Compound, Symmetry, Case, Theory, Cell volume per atom [Å³/atom], experiment
rocksalt SrTe, -, at 1 GPa, PET-MAD-S 1.6 (machine-learned potential), 36.4, -
triclinic Ca(ClO4)2·4H2O, P-1, -, r2SCAN+D3, 10.3, -
orthorhombic Ca4Ga3Te, Cmcm, -, GGA-PBE, 28.3, -
tetragonal OsSe2, P42/mnm, -, PW91, 20.9, OsSe2 (Pa-3): volume = 17.52 Å³/atom (diffraction)
triclinic Li3Ni4FeO8, P-1, -, r2SCAN+U, 8.8, -
rhombohedral Rb2Pb2O3, R-3m, -, HSE, 25.0, -
tetragonal RbLiSe, P4/nmm, -, GGA-PBEsol, 25.8, -
Mg3NF3, Pm-3m, -, GGA-PBEsol, 10.7, volume = 10.71 Å³/atom (diffraction)
SnGeSi4, Imm2, -, GFN1-xTB (tight binding), 23.9, -
orthorhombic PdAu2O4, Cmmm, -, r²SCAN, 14.9, -
trigonal Sr4Ta2O9, P-3m1, -, HSE, 15.3, -
orthorhombic SrPd, Cmcm, -, r²SCAN, 27.1, -
orthorhombic YSnSbO6, Pna21, -, HSE, 12.3, -
half-Heusler MgPtSb, F-43m, -, GGA-PBEsol, 20.6, -
LiAsO3, Pnma, -, r2SCANh, 8.9, LiAsO3 (R-3): volume = 9.48 Å³/atom (diffraction)
NaRu2As2, I4/mmm, -, r2SCAN+rVV10, 17.6, -